rev-vdW-DF2 gives SeO2 (P1) a cell volume per atom of 15.9 Å3/atom. In experiments on SeO2 (P42/mbc), the volume is 14.75 Å³/atom (286 K, diffraction).
Stillinger-Weber (force field) gives ordered HgTe0.25Se0.75 (P-43m) a cell volume per atom of 29.5 Å3/atom.